At the r²SCAN+rVV10 level, monoclinic Cu(IO3)2 in P21/m, #11 shows a Curie temperature of 12 K, a mean-field ordering temperature of 45 K, a Curie–Weiss temperature of 45 K and a bandwidth of the spin-wave dispersion of 46 meV. Measurements on Cu(IO3)2 (P21) find a Curie-Weiss temperature of -2.5 K (fitted from 8 to 300 K, by magnetic susceptibility, on a powder).